First-principles data

r²SCAN run on IrAuSn2 (P-3m1) finished: bulk elastic modulus = 123 GPa
r²SCAN run on SnHfSr2O6 (P21/c) finished: bulk elastic modulus = 166 GPa
r²SCAN run on LiNbO3-type MgTiO3 (R3c) finished: bulk elastic modulus = 176 GPa; vs experimental value: MgTiO3 (R-3): bulk modulus = 161 GPa (single crystal, high-pressure single-crystal X-ray diffraction)
r²SCAN run on Co16B15 (Cm) finished: bulk elastic modulus = 296 GPa